composition & method & conventional cell volume [Å³] \\
\hline
TiCl3 (β, P63/mcm, Z = 2, X-ray diffraction) & experiment & 198.1 \\
HgTe (zincblende, F-43m, 8 atoms per cell, 298 K) & experiment & 265.8 \\
LuH2 (face-centred cubic (fluorite type), Fm-3m, Z = 4, powder, X-ray diffraction refinement) & experiment & 127.7 \\
Ta2Sn2O7 (Fd-3m, 88 atoms per cell, diffraction) & experiment & 1148 \\
Cu2HgSnS4 (I-42m, 16 atoms per cell, single crystal, 296 K, single-crystal XRD) & experiment & 338.1 \\
CdCu2 (MgNi2 type (C36), P63/mmc, 24 atoms per cell) & experiment & 352.6 \\
NaBH4 (P42/nmc, 12 atoms per cell, 10 K, neutron powder diffraction) & experiment & 110.1 \\
TlAgTe (Pnma, Z = 4, diffraction) & experiment & 331.5 \\
ZrRh3 (Pm-3m, 4 atoms per cell, diffraction) & experiment & 58.73 \\
Ni2Si (orthorhombic Co2Si-type, Pnma, 12 atoms per cell, 300 K, Pbnm setting, powder x-ray diffraction) & experiment & 131.9 \\
CeAs (NaCl type, Fm-3m, 8 atoms per cell) & experiment & 223.9 \\
Y3Ru2Ge3 (Cmcm, Z = 4, single crystal, single-crystal X-ray diffraction) & experiment & 635.5 \\